First-principles data

At the GGA-PBE level, Ni5Nb3Sb5 [C2, No. 5] shows a magnetic moment of 0.00 μ_B/atom.
According to r2SCAN+rVV10, NH3OF4 [R3, No. 146] has a magnetic moment of 0.00 μ_B/atom.
At the r2SCAN+U level, MoThCa2O6 [P21, No. 4] shows a magnetic moment of 0.20 μ_B/atom.
At the r2SCAN+rVV10 level, CuFrCl3 [C2/c, No. 15] shows a magnetic moment of 0.00 μ_B/atom.
At the r2SCAN+rVV10 level, PtK2Te2 [Immm, No. 71] shows a magnetic moment of 0.00 μ_B/atom.
According to r2SCAN meta-GGA, FeCa3As3 [Pnma, No. 62] has a magnetic moment of 0.00 μ_B/atom.
At the r2SCAN+rVV10 level, VMn2NiO6 [P1, No. 1] shows a magnetic moment of 0.70 μ_B/atom.
At the r2SCAN meta-GGA level, RuNaRb2Br6 [P-3m1, No. 164] shows a magnetic moment of 0.00 μ_B/atom.
At the GGA-PBE level, BeWB [P4/nmm, No. 129] shows a magnetic moment of 0.00 μ_B/atom.
According to r2SCAN meta-GGA, corundum-type rhodium sesquioxide has a magnetic moment of 0.00 μ_B/atom.
According to HSEsol, Rb3K3Se4Cl2 [P-62m] has a magnetic moment of 0.00 μ_B/atom.
At the r2SCAN meta-GGA level, Fe5CuO8 [R-3m, No. 166] shows a magnetic moment of 0.36 μ_B/atom. As measured, Cu0.5Fe2.5O4 (alloy, Fd-3m) has a saturation moment per atom of 0.7143 μB (10 K, saturation magnetization).
At the r2SCAN+rVV10 level, NaSnBr3 [Cm] shows a magnetic moment of 0.00 μ_B/atom.
According to r2SCAN+rVV10, Mg2GeTeBr4 [P-3m1, No. 164] has a magnetic moment of 0.00 μ_B/atom.
At the GGA-PBE level, barium orthosilicate [Cmc21, No. 36] shows a magnetic moment of 0.00 μ_B/atom.
At the r2SCAN meta-GGA level, LiNbO3 [Pna21] shows a magnetic moment of 0.00 μ_B/atom.
According to r2SCAN meta-GGA, MnCa2SbO6 [P21/m, No. 11] has a magnetic moment of 0.00 μ_B/atom.
At the r2SCAN meta-GGA level, AgMgCaSr [F-43m, No. 216] shows a magnetic moment of 0.00 μ_B/atom.
At the GGA-PBE level, CdPtTi4 [P4/mmm, No. 123] shows a magnetic moment of 0.00 μ_B/atom.
At the r2SCAN+rVV10 level, SnFeAg2Se4 [Pmn21, No. 31] shows a magnetic moment of 0.00 μ_B/atom.
According to r2SCAN meta-GGA, Be3TaB [Pm-3m, No. 221] has a magnetic moment of 0.00 μ_B/atom.
According to r2SCAN+rVV10, Zr3N3SF [R-3m, No. 166] has a magnetic moment of 0.00 μ_B/atom.
At the r2SCAN meta-GGA level, ordered ZrHg0.2Zn0.8 [R-3m, No. 166] shows a magnetic moment of 0.00 μ_B/atom.
At the r2SCAN+U+rVV10 level, ReMnBr6 [P-31m, No. 162] shows a magnetic moment of 0.00 μ_B/atom.